Computed values

RbKNaCl3 in P2_1/m, no. 11 | r²SCAN+rVV10 | energy above the ground-state hull 30 meV/atom | atomisation energy per atom 3.35 eV per atom | volumetric mass density 2.40 g/cm3
Ca3Mg2Cu2As4 in P-3m1, no. 164 | HSE06+SOC | Seebeck coefficient α at 600 K without doping 117 μV/K | Seebeck coefficient α at 900 K without doping 95 μV/K
TbZn in Pm-3m, no. 221 | r2SCAN meta-GGA | real part of the dielectric function at 633 nm 1.7 | ε2 at 633 nm 20
half-Heusler MgNiBi (100), terminated by a half layer of Ni over MgBi | r2SCAN meta-GGA | outward relaxation of surface Ni atoms relative to the slab center -0.35 Å
Pd4Mg3In5 in P-43m, no. 215 | DFT-LDA | heat of formation -0.46 eV per atom
FeB-type YCu in Pnma, no. 62 | r2SCAN meta-GGA | B0 72 GPa [measured: YCu (Pm-3m): bulk modulus = 70.1 GPa (single crystal, from measured single-crystal elastic constants)]
Sr2MgAg7 in P-4m2 | r2SCAN meta-GGA | B0 53 GPa
Co2ZnGe in Fm-3m, (110) surface | r2SCAN meta-GGA | work function φ 4.84 eV
KRuInH6 in P312, no. 149 | r2SCAN meta-GGA | electric field gradient Vzz at H 1.13 ×10²¹ V/m² | quadrupole asymmetry parameter for hydrogen 0.25 | magnitude of e²qQ/h at the H site 0.078 MHz | position of the highest-frequency peak in the hydrogen NQR spectrum 0.063 MHz
calcium metatantalate in P-31m, no. 162 | r2SCAN meta-GGA | heat of formation -3.24 eV per atom
GaNbF6 in R-3, holes | r²SCAN+SOC | S at carrier concentration 1e+18 cm⁻³ and T = 600 K 756 μV/K | S at carrier concentration 1e+19 cm⁻³ and T = 600 K 557 μV/K | S at carrier concentration 1e+20 cm⁻³ and T = 600 K 360 μV/K | S at carrier concentration 1e+21 cm⁻³ and T = 600 K 171 μV/K
AgGaSiSe4 in I-4, no. 82, N_{Se} defect | r²SCAN+rVV10 with HSE06 band edges | acceptor ionization energy (0/−) 0.14 eV | E_CBM - E(0/−) 2.50 eV